First-principles data

orthorhombic AuNa2Sb (space group Cmcm), interstitial hydrogen atom, at the defect's most favorable μ limit; r²SCAN+rVV10 with HSE06 band edges (remark: further charges may be stable); charge-state +1 formation energy (EF at the VB maximum) 1.18 eV; charge-state 0 formation energy (EF at the VB maximum) 1.79 eV; charge-state -1 formation energy (EF at the VB maximum) 2.40 eV
tetragonal Zn3La2Mg (space group P4/mmm); r²SCAN+SOC; average DOS within approximately ±0.2 eV of the Fermi level 0.767 states/eV per atom
triclinic C2H5CdN3O5S (space group P-1); r²SCAN+rVV10; constant-volume specific heat capacity at 298 K 0.688 J/g·K
rhombohedral Al4ZnAs4S (space group R3m), +0.8% biaxial strain parallel to (0001); HISS; calculated minimum direct energy gap 2.671 eV
triclinic C11H12O5 (space group P1); HSE06; calculated smallest direct band-gap energy Eg,dir 4.60 eV; bandgap calculated with spin–orbit coupling (SOC) 4.59 eV
cubic AmO2 (space group Fm-3m); r2SCAN; absolute local spin moment on Am including SOC 4.65 Bohr magnetons; absolute local spin moment on O including SOC 0.14 Bohr magnetons; total spin magnetic moment with spin-orbit coupling 4.84 μB per formula unit
monoclinic SnB2S4 (space group P21/c); r²SCAN shifted to the HSE06 gap; index of refraction at 589 nm for light polarized 41° from the c-axis 2.86; index of refraction at 589 nm along a principal axis tilted 20° from a 2.90; n (E ∥ b, λ = 589 nm) 2.94
Al0.64Si0.36O1.68 glass; r²SCAN+rVV10 (remark: a learned potential made the glass); high-frequency dielectric constant 2.59; zero-frequency dielectric constant 6.73
Rb3La2AcTe6 (space group C2/m); r²SCAN+rVV10 shifted to the HSE06 gap; RI (long-wavelength limit) 2.38; high-frequency dielectric constant 5.65; real part of the complex refractive index at 589 nm 2.63; optical birefringence (λ → ∞) 0.134; optical birefringence at 589 nm 0.218; energy at which direct absorption first reaches 1 per micrometre 2.80 eV
orthorhombic Cd4TeSe3 (space group Pmm2), cadmium vacancy, 1a (0, 0, 0); r²SCAN+rVV10 with HSE06 band edges (remark: further charges may be stable); emission linewidth at 300 K for electron capture by the -1 charge state 0.24 eV
monoclinic Pd2Co2Hf3As4 (space group Pm); r2SCAN; net spin moment 0.14 μ_B/atom
orthorhombic VSr2O4Cl (space group Pbcm), evaluated at temperature T = 300 K; r2SCAN; third-order force as a percentage of the second-order force for classical thermal displacements 16; percentage of the inverse lifetime of heat-carrying phonons due to four-phonon collisions 8; off-diagonal contribution to lattice thermal conductivity in percent 17
orthorhombic VCuLiO4; LDA (remark: in its own antiferromagnetic order); net spin moment 0.00 μ_B/atom; vs experiment: saturation moment per atom 0.1643 μB (single crystal, in a saturating field, along c, 1.3 K, pulsed-field magnetisation)
orthorhombic Ga5P3Te2S (space group Pmm2), evaluated at temperature T = 600 K; r2SCAN; frequency at 50% cumulative lattice thermal conductivity 47 cm^-1; frequency at 90% cumulative lattice thermal conductivity 101 cm^-1
monoclinic Ce2Rb5F12 (space group C2/m); r²SCAN+U; mean net atomic charge of Rb from Bader analysis 0.91 e; mean net atomic charge of Ce from Bader analysis 2.54 e; mean net atomic charge of F from Bader analysis -0.80 e
trigonal Ga2AgRbCl8 (space group P-3); HSE06; calculated smallest direct band-gap energy Eg,dir 4.69 eV; bandgap calculated with spin–orbit coupling (SOC) 4.59 eV
trigonal Nb2TaCN2 (space group P3m1), neutral niobium-on-tantalum antisite (site 2 of 2), 48-atom cell, μi = μi(pure element); PBEsol; E_form -0.05 eV
orthorhombic Zn3AuLa (space group Cmcm); r2SCAN; calculated energy gap 0.00 eV
cubic Ga3InAs4 (space group P-43m), indium vacancy, at the defect's most favorable μ limit; r²SCAN+rVV10 with HSE06 band edges (remark: further charges may be stable); midgap formation energy 2.72 eV
amorphous Al45Si39Hf16 oxynitride with 43% N; r2SCAN (remark: a learned potential made the glass); zero-frequency dielectric constant 10.635
rhombohedral TaLiO3 (space group R3m); r2SCAN; E above hull 105 meV atom⁻¹; E_coh per atom 6.45 eV per atom; crystallographic density Dx 6.38 g/cm^3; ΔHf (incl. SOC) -2.838 eV per atom; vs experiment: TaLiO3 (R3c): density 7.454 g/cm³; TaLiO3 (hexagonal, R3c): formation enthalpy -1419.2 kJ/mol (298 K)
(11-3) monoclinic UMgSr2O6 surface (space group P21/c); r2SCAN; E_surf 1.13 J/m^2
monoclinic La6SbAs2P3 (space group C2/m); r²SCAN+rVV10; dNN(La–P) 2.99 angstrom; dNN(La–As) 3.08 angstrom; dNN(La–Sb) 3.18 angstrom
SrCaYBiO6 (space group P-1); r2SCAN; bulk/shear modulus ratio 1.92; longitudinal speed of sound 6.08 km/s; transverse acoustic velocity 3.37 km/s; Debye-averaged speed of sound 3.75 km/s; Debye temperature θD 460 K; minimum lattice thermal conductivity 1.2 W/(m K)
tetragonal HgPd3 (space group I4/mmm); r2SCAN; interband ε2 at 3 eV 10; interband ε2 at 5 eV 5.1
hexagonal GeAt2 (space group P63mc), cell parameters taken from SnAt2; HSE06; calculated minimum direct energy gap 2.121 eV
Fe3Co (space group C2/m), Ni substituting for Fe (site 2 of 3), 1 in 24; HSE06 (remark: doubtful: it includes the strain energy of another functional's geometry); energy of substitution 0.13 eV
4H-SiC, substitutional copper impurity at the carbon site, Wyckoff 2a (0, 0, 0.19), at the chemical potential limit that most favors the defect; r²SCAN with HSE06 band edges (remark: further charges may be stable); charge-state +3 formation energy (EF at the VB maximum) 1.67 eV; charge-state +2 formation energy (EF at the VB maximum) 2.90 eV; charge-state +1 formation energy (EF at the VB maximum) 4.26 eV; charge-state -1 formation energy (EF at the VB maximum) 8.82 eV; charge-state -2 formation energy (EF at the VB maximum) 11.91 eV; charge-state -3 formation energy (EF at the VB maximum) 15.76 eV
Im-3m W(110)/I4mm Pb2ZrTiO6(110) [perovskite (100)]; r²SCAN+rVV10 (remark: this method failed a lab check: work of separation); work per unit area to separate the interface into two free surfaces 2.19 J/m^2
monoclinic BaCsPO4 (space group P21/m); HSE06; calculated smallest direct band-gap energy Eg,dir 6.28 eV
monoclinic Y3LaO6 (space group C2), substitutional fluorine impurity at the oxygen site, on the 4c site with fractional coordinates (0.16, 0.41, 0.02); r²SCAN with HSE06 band edges (remark: further charges may be stable); unpaired electron count at charge +1 0.00; unpaired electron count at charge 0 1
hexagonal Os2Pu (space group P63/mmc); r2SCAN; absolute local spin moment on Pu including SOC 4.35 Bohr magnetons; total spin magnetic moment with spin-orbit coupling 3.88 μB per formula unit